With r2SCAN+rVV10, we obtain for Cs2BIBr6 (C2/c) a crystallographic density D_x of 4.19 g/cc, an E_hull (compound itself excluded from the hull) of 6 meV atom⁻¹ and a cohesive energy (E_coh) of 2.94 eV per atom.
With an optimally tuned hybrid with spin-orbit coupling, we obtain for MgCd(SCN)4 (P21) a theoretical E_gap of 7.55 eV.
With r2SCAN, we obtain for MnPtGa (Ima2) a crystallographic density D_x of 11.56 g/cc, an E_hull (compound itself excluded from the hull) of 64 meV atom⁻¹, a cohesive energy (E_coh) of 4.51 eV per atom and a DOS at the Fermi level of 0.34 per eV per atom.
Calculations on BaSnP2S6 (P21) with HSE06 yield a theoretical E_gap of 3.36 eV.
Calculations on RbCu2Si (R-3m) with PBEsol yield a room-temperature resistivity of 19.3 micro-ohm cm.
With PBEsol, we obtain for InScAl2N4 (R-3m) a reciprocal of the direction-averaged inverse hole effective mass of 0.693 m_e, a Hill-averaged shear modulus G_H of 148.0 GPa, a Hill-averaged Young's modulus of 363.7 GPa, an elastic constant C11 of 443.6 GPa and an elastic constant C12 of 129.8 GPa.
Calculations on Ba2N (R-3m) (-1.2% biaxial strain in the (0001) plane) with r2SCAN yield a cell length a of 3.965 Å, a c lattice constant of 23.02 Å, a crystallographic density D_x of 4.587 g/cc, an average nearest-neighbor distance of 2.736 Å, a smallest first-neighbour distance of nitrogen of 2.736 Å and a distance from nitrogen to the furthest atom in its first coordination sphere of 2.736 Å. Experiment gives unstrained Ba2N (R-3m) a = 4.029, c = 22.425 Å (293 K, diffraction).
With a fit to the RPA's screening (on r2SCAN's bands), we obtain for Sb2SeS2 (Pnma) an inverse screening length of 1.22 Å⁻¹.
Calculations on BaLi5 (P6/mmm) with PBEsol (remark: doubtful) yield a λ_e-ph of 0.440.
With PBEsol, we obtain for Ti6PbBi (Pm-3) a crystallographic density D_x of 8.15 g/cc and a DOS at the Fermi level of 1.88 per eV per atom.
Calculations on NaPdSn (Pnma) with r2SCAN yield a theoretical E_gap of 0.00 eV.
With r2SCAN+U, we obtain for Sc2Cr3O12 (R32) an average volume per atom of 17.2 A^3/atom.
Calculations on Li2B2S5 (Cmme) (temperature: 300) with Boltzmann equation in PET-MAD, on a structure that the potential relaxed and DFT didn't yield a ratio of coherences' conductivity κ_C to total lattice thermal conductivity at 300 K (Boltzmann equation, machine-learned force field) of 14 %, a four-phonon scattering fraction for heat-carrying phonons at 300 K (BTE, MLIP) of 13 % and a κ-weighted median phonon MFP (MLIP, BTE, 300 K) of 8.8 nm.
Calculations on CaAl2Te4 (I-4) with r2SCAN+rVV10 (remark: without LO-TO splitting) yield a maximum zone-center phonon frequency (no LO-TO splitting) of 341 cm-1.
Calculations on ScGa3O3N2 (P63/mmc) with HSE06 yield an enthalpy of formation of -1.78 eV per atom.
Calculations on NaC8 (R3m) with r2SCAN+rVV10 yield a spectral width of the transparent region above the lowest plasmon frequency of 1.06 eV, a bandwidth of hyperbolic dispersion of 1.65 eV, a C* (CIE L*C*h) of 79, a L* of 80, a CIELAB a* of -14 and a b* (yellowness/blueness) of 78.
Calculations on FeBe2 (Fd-3m) with r2SCAN yield a largest atomic magnetic moment of 2.44 μB, a μ_0M of 0.98 T, an unsigned degree of spin polarisation at E_F of 36 % and an energy advantage of parallel spin alignment over the best alternative arrangement of 109 meV per magnetic atom. Measurements on FeBe2 (P63/mmc) find a saturation moment per atom of 0.65 μB (magnetization).
Calculations on CuAlCl4 (P3121) with HSE06 yield a theoretical E_gap of 4.56 eV. In experiments on CuAlCl4 (P-42c), the optical gap is 4.3 eV (powder, diffuse reflectance edge).
With a test of r2SCAN+U's magnetic order (no splitting calculated), we obtain for Ni2SiO4 spinel a mean altermagnetic spin-splitting energy calculated with the HSE06 hybrid functional of 0.000 eV.
Calculations on the (110) surface of LaO (Fm-3m) (9.0 Å film) with PBEsol yield a specific surface energy of 1.49 J m-2.
With r2SCAN, we obtain for TcMn6Ir6 (I4/mmm) an enthalpy of formation of -0.41 eV per atom.
Calculations on Li14MgO8 (Imm2) with r2SCAN yield a crystallographic density D_x of 2.12 g/cc and a cohesive energy (E_coh) of 4.05 eV per atom.
Calculations on a substitutional Bi impurity at the S site (site 5 of 6) in Mo4S6SeTe (Pm) (1 in 12) with PBE+D3(BJ) (remark: doubtful: the moment doesn't fit the electron count, so bands are partly filled on this k-mesh) yield a total spin magnetic moment of the cell of 0.688 μB and a largest local magnetic moment (spin contribution) of 0.109 μB.
Calculations on InAl3O6 (R3) (+2.4% biaxial strain in the (0001) plane) with HSE06@PBE yield a theoretical E_gap of 5.02 eV.